{"compound": "ordered Cd0.8Mg0.2S", "space_group": "I-4m2, tetragonal", "method": "TASK", "calculated Eg [eV]": 3.0}
{"compound": "Zn2AuLa", "space_group": "F-43m, cubic", "method": "r²SCAN", "small-sphere absorption in water over the 400–700 nm range [μm²/μm³]": 26, "small-sphere absorption in water over the 700–1350 nm range [μm²/μm³]": 2.9}
{"compound": "CrSe3", "space_group": "P21/c", "method": "r2SCAN+rVV10", "b-axis hole effective mass [m_0]": 1.0, "valence-band hole effective mass at an angle of 17° to c [m_0]": 1.3, "m* of holes at 17° from the normal to (100) [m_0]": 4.1}
{"compound": "InAgBaF6", "space_group": "P312, trigonal", "method": "r²SCAN", "formation enthalpy [eV atom⁻¹]": -2.9}
{"compound": "YBaNaCl6", "space_group": "P-31c, trigonal", "method": "r2SCAN+rVV10", "EFG Vzz (Na) [×10²¹ V/m²]": 0.06, "electric field gradient asymmetry η at the sodium nucleus": 0.00, "Na quadrupolar coupling magnitude [MHz]": 0.151, "highest ν_NQR(Na) [MHz]": 0.076, "EFG Vzz (Ba) [×10²¹ V/m²]": 0.38, "electric field gradient asymmetry η at the barium nucleus": 0.00}
{"compound": "RuO2", "space_group": "Pa-3, cubic", "system": "Ir_{Ru} center, 1 in 8", "method": "r²SCAN", "remark": "doubtful", "energy of substitution [eV]": 0.6}
{"compound": "GaBeCuSe3", "space_group": "Cm, monoclinic", "system": "Be_{Ga} center, in the growth that favours it most", "method": "r2SCAN with HSE06 band edges", "formation energy E_f of the defect with charge 0 for a Fermi level at the top of the valence band [eV]": 0.35, "formation energy E_f of the defect with charge -1 for a Fermi level at the top of the valence band [eV]": 0.47}
{"compound": "Sr3YRhO6", "space_group": "R-3c", "method": "r²SCAN", "centre of the most intense infrared absorption band [cm^-1]": 400, "intensity of the strongest infrared line [km/mol]": 1577, "ΣI_IR [km/mol]": 6640, "frequency of the highest polar LO mode [cm^-1]": 600}
{"compound": "Y2GeMoO8", "space_group": "I-4, tetragonal", "method": "r²SCAN", "conduction-band Fröhlich electron–phonon coupling constant": 5.30, "electron polaron binding energy [meV]": 365, "mean longitudinal optical phonon energy [meV]": 63}
{"compound": "Na3SbO3", "space_group": "I-43m, cubic", "system": "Cl_{O} center", "method": "r2SCAN with HSE06 band edges", "no. of unpaired e⁻ (charge +1)": 0.00, "no. of unpaired e⁻ (charge 0)": 1, "no. of unpaired e⁻ (charge -1)": 0.00}
{"compound": "PtCaTeO6", "space_group": "P-31c, trigonal", "method": "r²SCAN", "mean Bader charge on calcium atoms [e]": 1.68, "mean Bader charge on platinum atoms [e]": 1.65, "mean Bader charge on tellurium atoms [e]": 3.35, "mean Bader charge on oxygen atoms [e]": -1.11}
{"compound": "cubic K2NiFeC6N6", "method": "r²SCAN", "depth of the other spin channel's band edge below the valence band maximum [eV]": 0.02, "opposite-spin conduction band edge above the CBM [eV]": 0.99}
{"compound": "Pd13Ge2", "space_group": "P-1, triclinic", "method": "r²SCAN", "incompressibility [GPa]": 167}
{"compound": "PdCdRbBr6", "space_group": "C2, monoclinic", "method": "r2SCAN+rVV10", "net magnetic moment μ [μ_B/atom]": 0.0}
{"compound": "Sc2Se3", "space_group": "Immm, orthorhombic", "method": "r²SCAN", "second-order elastic constant C44 [GPa]": 21.7, "second-order elastic constant C55 [GPa]": 40.4, "second-order elastic constant C66 [GPa]": 33.5}
{"compound": "InZnPdRh", "space_group": "F-43m, cubic", "method": "r²SCAN", "4d-projected local density of states at the Fermi level per eV per rhodium atom": 0.86, "4d-projected local density of states at the Fermi level per eV per palladium atom": 0.38, "3d-projected local density of states at the Fermi level per eV per zinc atom": 0.008, "5s-projected local density of states at the Fermi level per eV per indium atom": 0.043, "5p-projected local density of states at the Fermi level per eV per indium atom": 0.51}
{"compound": "CaLa2NiPt8", "space_group": "R-3m", "method": "r²SCAN", "μ_Ni [μ_B]": 0.57}
{"compound": "diaspore (AlO2H)", "experimental value": "volume 7.37 Å³/atom (diffraction)", "method": "revTPSS", "volume [Å3/atom]": 7}
{"compound": "glassy Te0.67Ge0.2Sb0.13", "method": "r2SCAN+rVV10", "remark": "a learned potential made the glass", "density ρ [g/cm³]": 5.66}
{"compound": "GaCu4Hf", "space_group": "F-43m, cubic", "method": "HSE", "lowest Γ-point phonon frequency excluding acoustic modes (imaginary reported as negative) [cm^-1]": 77.21}
{"compound": "SmK3As2S8", "space_group": "C2/c, monoclinic", "experimental value": "band gap 2.2 eV (UV/vis/NIR spectroscopy)", "method": "B3LYP", "remark": "4f levels left out", "calculated Eg [eV]": 3.1}
{"compound": "Mn3O5", "space_group": "P-1, triclinic", "method": "r2SCAN+U", "formation enthalpy [eV atom⁻¹]": -1.9}
{"compound": "Ga3NiY3Ge2", "space_group": "P-62m, hexagonal", "method": "r²SCAN", "small-sphere absorption in water over the 400–700 nm range [μm²/μm³]": 11, "small-sphere absorption in water over the 700–1350 nm range [μm²/μm³]": 4.3}
{"compound": "Sn4ZnAu3Ba2", "space_group": "P-4m2, tetragonal", "method": "r²SCAN", "bare conduction-electron plasma energy Ep [eV]": 4.75, "lowest principal unscreened plasma frequency [eV]": 3.21, "energy of the lowest-lying plasmon [eV]": 11.15, "localized surface plasmon resonance quality factor −ε1/ε2 at 633 nm": 0.13, "solar absorptance of an opaque sample [%]": 41, "visible light transmission (VLT) through a 10 nm film [%]": 30}